DFT results

We ran PBEsol+DMFT on the (010) surface of CuHgO<sub>2</sub> (copper mercury oxide) [No. 12] (4.5 Å film) and found that its electronic heat capacity coefficient is 14.972 mJ/(mol K²). We ran r2SCAN+U on ZnMnWO<sub>6</sub> (zinc manganese tungsten oxide) [No. 102] and found that its molar heat capacity at constant volume at 50 K is 19.8 J/(mol K), its molar heat capacity at constant volume at 100 K is 60.3 J/(mol K), its molar heat capacity at constant volume at 200 K is 126.9 J/(mol K), its molar heat capacity at constant volume at 298 K is 165.6 J/(mol K), its molar heat capacity at constant volume at 600 K is 206.1 J/(mol K) and its molar heat capacity at constant volume at 1000 K is 216.9 J/(mol K). When ScNb<sub>3</sub>P<sub>6</sub>O<sub>24</sub> [No. 146] is calculated with DFT (r2SCAN), the molar heat capacity at constant volume at 50 K is 82 J/(mol K), the molar heat capacity at constant volume at 100 K is 214 J/(mol K), the molar heat capacity at constant volume at 200 K is 418 J/(mol K), the molar heat capacity at constant volume at 298 K is 544 J/(mol K), the molar heat capacity at constant volume at 600 K is 728 J/(mol K) and the molar heat capacity at constant volume at 1000 K is 799 J/(mol K). We ran DFT (r2SCAN) on TaCu<sub>2</sub> intermetallic [No. 191] and found that its E_above_hull is 30 meV atom⁻¹, its cohesive energy is 5.22 eV per atom, its total DOS at the Fermi energy is 0.30 per eV per atom, its bare electronic specific heat coefficient γ is 2.10 mJ/(mol K²), its ρ<sub>calc</sub> is 12.65 g/cm³ and its formation energy with SOC is 0.033 eV per atom. When Hf<sub>4</sub>MnFe<sub>3</sub> intermetallic [No. 123] is calculated with PBEsol+DMFT, the electronic heat capacity coefficient is 18.640 mJ/(mol K²). We ran DFT (r2SCAN) on Ca<sub>3</sub>Ag<sub>3</sub>Zn intermetallic [No. 12] and found that its E_above_hull is 9 meV atom⁻¹, its cohesive energy is 2.63 eV per atom, its total DOS at the Fermi energy is 0.49 per eV per atom, its bare electronic specific heat coefficient γ is 8.05 mJ/(mol K²) and its ρ<sub>calc</sub> is 4.84 g/cm³. When 1T-TiSe<sub>2</sub> is calculated with PBEsol+DMFT, the electronic heat capacity coefficient is 1.701 mJ/(mol K²). We ran r2SCAN+DMFT at 600 K with a fixed double counting on Zr<sub>3</sub>Ta<sub>14</sub>Mn<sub>13</sub> intermetallic [No. 123] (double counting: fixed, bands: r2scan, kelvin: 600) and found that its share of the density of states projected onto magnetic ions at the poorer gap edge in dynamical mean-field theory (0 if there is no gap or a wide band sets it) is 0.00 % and its electronic heat capacity coefficient by DMFT is 30 mJ/(mol K²). When antifluorite K<sub>2</sub>S is calculated with DFT-PBEsol, the lowest q = 0 optical phonon frequency ν<sub>opt</sub> (minus sign if imaginary) is 128.9 1/cm, the mean coefficient of linear thermal expansion at T = 300 K is 26.00 ppm/K, the mode-averaged Grüneisen parameter at T = 300 K is 1.321, the Cp (300 K) is 74.52 J/(mol K) and the entropy S at T = 298.15 K is 117.51 J/(mol K). As measured, it has a heat capacity of 74.68 J/(mol K) (298.15 K). When Fe<sub>6</sub>CoIr intermetallic [No. 65] is calculated with DFT (r2SCAN), the E_above_hull is 4 meV atom⁻¹, the cohesive energy is 5.13 eV per atom, the total DOS at the Fermi energy is 0.30 per eV per atom, the bare electronic specific heat coefficient γ is 5.76 mJ/(mol K²), the ρ<sub>calc</sub> is 10.03 g/cm³ and the formation energy with SOC is -0.146 eV per atom. When Sc<sub>3</sub>MgRu<sub>2</sub> intermetallic [No. 123] is calculated with DFT (r2SCAN), the molar heat capacity at constant volume at 50 K is 30.0 J/(mol K), the molar heat capacity at constant volume at 100 K is 87.0 J/(mol K), the molar heat capacity at constant volume at 200 K is 128.4 J/(mol K), the molar heat capacity at constant volume at 298 K is 139.2 J/(mol K), the molar heat capacity at constant volume at 600 K is 147.0 J/(mol K) and the molar heat capacity at constant volume at 1000 K is 148.8 J/(mol K). When Sr<sub>2</sub>YFeO<sub>5</sub> (strontium yttrium iron oxide) [No. 36] is calculated with r2SCAN+U, the molar heat capacity at constant volume at 50 K is 32.4 J/(mol K), the molar heat capacity at constant volume at 100 K is 88.2 J/(mol K), the molar heat capacity at constant volume at 200 K is 155.7 J/(mol K), the molar heat capacity at constant volume at 298 K is 186.3 J/(mol K), the molar heat capacity at constant volume at 600 K is 213.3 J/(mol K) and the molar heat capacity at constant volume at 1000 K is 220.5 J/(mol K). We ran DFT (r2SCAN) on MgIr<sub>2</sub>Al<sub>2</sub> intermetallic [No. 127] and found that its E_above_hull is 50 meV atom⁻¹, its cohesive energy is 5.43 eV per atom, its total DOS at the Fermi energy is 0.24 per eV per atom, its bare electronic specific heat coefficient γ is 2.85 mJ/(mol K²), its ρ<sub>calc</sub> is 10.17 g/cm³ and its formation energy with SOC is -0.770 eV per atom. We ran PBEsol+DMFT on Ba<sub>2</sub>VO<sub>4</sub> (barium vanadium oxide) [No. 69] and found that its electronic heat capacity coefficient is 33.453 mJ/(mol K²). When Zr<sub>2</sub>Pt intermetallic [No. 140] is calculated with DFT (r2SCAN), the E_above_hull is 0.0 meV atom⁻¹, the cohesive energy is 6.51 eV per atom, the total DOS at the Fermi energy is 0.99 per eV per atom, the bare electronic specific heat coefficient γ is 6.99 mJ/(mol K²), the ρ<sub>calc</sub> is 10.29 g/cm³ and the formation energy with SOC is -0.828 eV per atom. When MgNbZn2 [P4/mmm] is calculated with DFT (r2SCAN), the E_above_hull is 79 meV atom⁻¹, the cohesive energy is 2.87 eV per atom, the total DOS at the Fermi energy is 0.27 per eV per atom, the bare electronic specific heat coefficient γ is 2.56 mJ/(mol K²) and the ρ<sub>calc</sub> is 6.34 g/cm³. When Y<sub>4</sub>CoCu<sub>3</sub> intermetallic [No. 25] is calculated with DFT (r2SCAN), the E_above_hull is 28 meV atom⁻¹, the cohesive energy is 4.29 eV per atom, the total DOS at the Fermi energy is 0.68 per eV per atom, the bare electronic specific heat coefficient γ is 12.88 mJ/(mol K²) and the ρ<sub>calc</sub> is 5.92 g/cm³. When LaNiO<sub>3</sub> (lanthanum nickel oxide) [No. 74] is calculated with PBEsol+DMFT, the electronic heat capacity coefficient is 9.285 mJ/(mol K²). When LaNiO3 (R-3c) is measured, the Sommerfeld coefficient is 11.7 mJ/(mol K²) (on a single crystal). We ran DFT-PBEsol on KYTe<sub>2</sub> (potassium yttrium telluride) [No. 166] and found that its mean coefficient of linear thermal expansion at T = 300 K is 17.86 ppm/K, its mode-averaged Grüneisen parameter at T = 300 K is 1.365, its Cp (300 K) is 99.60 J/(mol K) and its entropy S at T = 298.15 K is 176.60 J/(mol K). We ran PBEsol+DMFT on a free-standing 2D crystal of Co<sub>3</sub>NiO<sub>8</sub> (cobalt nickel oxide) [No. 166] (1 layer) and found that its electronic heat capacity coefficient is 63.95 mJ/(mol K²). We ran r2SCAN, harmonic, at constant volume on GaBeON [No. 29] and found that its C<sub>V</sub>(298 K) from r2SCAN harmonic phonons is 62.8 J/(mol K). When BaPtSn<sub>3</sub> intermetallic [No. 107] is calculated with DFT (r2SCAN), the E_above_hull is 0.0 meV atom⁻¹, the cohesive energy is 4.23 eV per atom, the total DOS at the Fermi energy is 0.34 per eV per atom, the bare electronic specific heat coefficient γ is 4.00 mJ/(mol K²), the ρ<sub>calc</sub> is 8.42 g/cm³ and the formation energy with SOC is -0.723 eV per atom. When BaCuF6 [R-3m] is calculated with DFT (r2SCAN), the E_above_hull is 11 meV atom⁻¹, the cohesive energy is 3.86 eV per atom, the total DOS at the Fermi energy is 0.56 per eV per atom, the bare electronic specific heat coefficient γ is 10.56 mJ/(mol K²) and the ρ<sub>calc</sub> is 4.78 g/cm³. When CoP [Pnma] is calculated with DFT (r2SCAN), the E_above_hull is 0.0 meV atom⁻¹, the cohesive energy is 4.56 eV per atom, the total DOS at the Fermi energy is 0.31 per eV per atom, the bare electronic specific heat coefficient γ is 1.46 mJ/(mol K²) and the ρ<sub>calc</sub> is 6.60 g/cm³. When it is measured, the density is 6.24 g/cm³ (MnP type). We ran DFT (r2SCAN) on Sc5Mg4Co2 [Pbam] and found that its E_above_hull is 83 meV atom⁻¹, its cohesive energy is 3.41 eV per atom, its total DOS at the Fermi energy is 0.76 per eV per atom, its bare electronic specific heat coefficient γ is 19.7 mJ/(mol K²) and its ρ<sub>calc</sub> is 3.24 g/cm³. We ran DFT (r2SCAN) on V<sub>3</sub>Cr intermetallic [No. 225] and found that its mean coefficient of linear thermal expansion at T = 300 K is 7.792 ppm/K, its mode-averaged Grüneisen parameter at T = 300 K is 1.620, its Cp (300 K) is 95.68 J/(mol K) and its entropy S at T = 298.15 K is 108.40 J/(mol K). We ran PBEsol+DMFT on Nb<sub>3</sub>ScC<sub>2</sub>P<sub>2</sub> [No. 156] (-0.5% uniaxial strain along [1-100]) and found that its electronic heat capacity coefficient is 4.736 mJ/(mol K²). We ran r2SCAN+U on Li<sub>2</sub>CrVO<sub>4</sub> (lithium chromium vanadium oxide) [No. 12] and found that its molar heat capacity at constant volume at 50 K is 7.2 J/(mol K), its molar heat capacity at constant volume at 100 K is 40.0 J/(mol K), its molar heat capacity at constant volume at 200 K is 110.4 J/(mol K), its molar heat capacity at constant volume at 298 K is 148.8 J/(mol K), its molar heat capacity at constant volume at 600 K is 184.8 J/(mol K) and its molar heat capacity at constant volume at 1000 K is 193.6 J/(mol K). We ran PBEsol+DMFT on Nb2Co3NiSi4 [P-4m2] and found that its electronic heat capacity coefficient is 22.42 mJ/(mol K²). We ran PBEsol+DMFT on TaCoSi (tantalum cobalt silicide) [No. 131] and found that its electronic heat capacity coefficient is 5.727 mJ/(mol K²). We ran DFT (r2SCAN) on MgPdAgAu intermetallic [No. 216] and found that its E_above_hull is 62 meV atom⁻¹, its cohesive energy is 3.41 eV per atom, its total DOS at the Fermi energy is 0.31 per eV per atom, its bare electronic specific heat coefficient γ is 2.92 mJ/(mol K²), its ρ<sub>calc</sub> is 10.87 g/cm³ and its formation energy with SOC is -0.386 eV per atom. When LaNiRhGaSn [P4/nmm] is calculated with DFT (r2SCAN), the E_above_hull is 51 meV atom⁻¹, the cohesive energy is 4.71 eV per atom, the total DOS at the Fermi energy is 0.82 per eV per atom, the bare electronic specific heat coefficient γ is 9.65 mJ/(mol K²), the ρ<sub>calc</sub> is 8.19 g/cm³ and the formation energy with SOC is -0.689 eV per atom.